Calculated properties

Tl2Mo6Te3S3 (P-62m), nonmagnetic calculation by DFT-r2SCAN => crystallographic density Dx 7.13 g/cm3, cohesive energy 4.35 eV/atom
Pd3Sb (Cmcm) by DFT-r2SCAN => computed band gap 0.00 eV
AgPN2 (I-42d) by DFT-r2SCAN => net magnetic moment μ 0.00 μ_B/atom
LiBaAgS2 (I-4m2) by DFT-HSE06 => net magnetic moment μ 0.00 μ_B/atom
NiO2, neutral O vacancy in a sheet, under -1.5% of biaxial strain in its plane, 36-atom cell by PBEsol+U (remark: doubtful) => ionization potential (IP) 8.20 eV
LiCaBi (Pnma) by HSE06+D3 => net magnetic moment μ 0.00 μ_B/atom
BaEuCd2 (Fm-3m) by DFT-PBE => crystallographic density Dx 6.16 g/cm3, energy relative to competing phases 34 meV/atom, cohesive energy 1.65 eV/atom, electronic density of states at the Fermi level N(EF) 0.80 per eV per atom
NaLu2HF6 (P3) by PBEsol ΔSCF, scaled to measurement => estimated lowest 4f→5d absorption energy of Ce³⁺ 4.14 eV
NaTi2N3 (P-3m1) by DFT-PBEsol => static dielectric constant ε0 76.7
KSrCl3 (R-3) by GW (G0W0@r²SCAN) => computed band gap 8.65 eV
V7B10P2 (P-6m2) by DFT-PBE => G-modulus 216 GPa, Young modulus 507 GPa
Li2BaCaI6 (Amm2) by DFT-r2SCAN => atomic volume 34.9 Å³/atom
Ag3CuBr4 (Pm-3m) by DFT-HSE06 => computed smallest direct band-gap energy Eg,dir 3.30 eV
gallium-doped 4H-SiC with a doping concentration of 10^18.5 cm⁻³, grown at 1525 °C, an anion share of 0.8 and a hydrogen pressure of 10^0 bar by VASP (PBEsol with hybrid band edges) (remark: hydrogen from H2 or its compound with the anion, whichever gives it the lower chemical potential) => common logarithm of the number of holes per cubic centimeter 15.28, supersaturation in energy terms 0.334 eV
KU2O6 (P4bm) by r²SCAN+U => crystallographic density Dx 6.67 g/cm3, energy relative to competing phases 33 meV/atom
SbO(PO4) (C2/c) by r²SCAN+rVV10 => crystallographic density Dx 4.49 g/cm3, energy relative to competing phases -106 meV/atom, cohesive energy 4.93 eV/atom
CaZn2Sb2 (P-3m1), at 3 GPa by DFT-PBEsol => lowest zone-center optical phonon frequency (negative if imaginary) 45.04 cm⁻¹
SrCP2 (R-3m) by DFT-PBEsol => elastic tensor component C44 -1.81 GPa
Lu2IrPd (Fm-3m) by DFT-PBEsol => minimum eigenvalue of the electron-phonon resistivity tensor ρe-ph at 300 K 5.88 μΩ cm, maximum-to-minimum directional resistivity ratio 1.00, phonon contribution to the electrical resistivity at 77 K (Ziman formula) 1.20 μΩ cm, phonon-limited temperature coefficient of resistivity α (300 K) 0.345 % per K, Drude relaxation time at 300 K 24.4 fs, PBEsol plasma energy 5.84 eV
B4AsN3 (P-43m) by DFT-PBEsol => crystallographic density Dx 4.325 g/cm3, mean NN distance 1.688 angstrom, length of lattice vector a 3.947 angstrom, average bond length from N to its 4 closest atoms 1.661 angstrom, average bond length from As to its 4 closest atoms 1.877 angstrom
Al4Se3S (P3m1), on the lattice of Ga4Se3S by HSE06@PBE => computed lowest direct bandgap 2.725 eV
zinc-blende CdSe (F-43m), biaxial ε∥ = +0.8%, (111) plane by DFT-PBEsol => atomic volume 28.5 Å³/atom [experiment: unstrained CdSe (P63mc): volume = 28.05 Å³/atom (diffraction)]
Cs7Cr2F11 (I4/mmm) by r²SCAN+U => net magnetic moment μ 0.00 μ_B/atom
MgTiNi2Sb2 (I-42d) by DFT-r2SCAN => crystallographic density Dx 6.81 g/cm3, energy relative to competing phases -66 meV/atom, cohesive energy 4.09 eV/atom
Sb2O3 (Fd-3m) by DFT-r2SCAN => crystallographic density Dx 5.37 g/cm3, energy relative to competing phases -57 meV/atom, cohesive energy 4.13 eV/atom [experiment: density = 5.58 g/cm³ (senarmontite); Sb2O3 (phase not stated): cohesive energy = 4.14 eV per atom (heats of formation)]
NaFeF3 (Cmcm) by r²SCAN+U => crystallographic density Dx 3.85 g/cm3, energy relative to competing phases 7 meV/atom
zinc-blende InP (F-43m), -2% uniaxial strain along [111] by GFN1-xTB (tight binding) (remark: without LO-TO splitting) => top zone-centre optical mode 341 cm⁻¹ [experiment: InP (F-43m): highest zone-centre phonon = 304 cm⁻¹ (at room temperature, by Raman scattering, on a single crystal)]
Y2HfTe5 (C2/m) by r²SCAN+rVV10 => crystallographic density Dx 6.03 g/cm3, energy relative to competing phases 62 meV/atom, cohesive energy 4.85 eV/atom
LaTiTaO6 (P-31c) by DFT-PBE => atomic volume 13.8 Å³/atom
TiNi2Be3 (P6/mmm), nonmagnetic calculation by DFT-r2SCAN => atomic volume 10.3 Å³/atom
C (Fd-3m), -0.8% strain applied along the [001] axis by PET-OMAD-S (machine-learned potential) => atomic volume 5.6 Å³/atom [experiment: unstrained C (Fd-3m): volume = 5.67 Å³/atom (303 K, diffraction)]
Ca2SnBr6 (P-3m1) by DFT-HSE06 => computed smallest direct band-gap energy Eg,dir 3.26 eV